Calculated properties

## In2Ba3O6 [I4/mmm, no. 139]
r²SCAN+rVV10 results
calculated band gap Eg: 1.33 eV
experiment: band gap 2.8 eV (tetragonal, powder)

## Ti2AgAl3 [Cmmm], +1.5% biaxial strain in the (010) plane, other dimensions held
AM05 results
calculated band gap Eg: 0.00 eV

## Sn7PdSi16O48 [P2, no. 3]
hybrid DFT (HSE06) results
calculated band gap Eg: 3.35 eV

## ZrCaGeO5 [P-1, no. 2]
DD-RSH-CAM results
calculated band gap Eg: 7.41 eV

## ZrIn2I6 [R-3, no. 148]
hybrid DFT (HSE06) results
calculated band gap Eg: 1.97 eV

## anti-ReO3 copper nitride
MS-B86bl results
calculated band gap Eg: 0.20 eV
experiment: optical gap 1.92 eV (anti-ReO3, UV-vis absorption)

## CrW2Se4Te2 [P3m1, no. 156]
GW (G0W0 from PBE) results
calculated band gap Eg: 0.78 eV

## AgKTe [P63/mmc, no. 194]
LDA+SOC results
calculated band gap Eg: 0.15 eV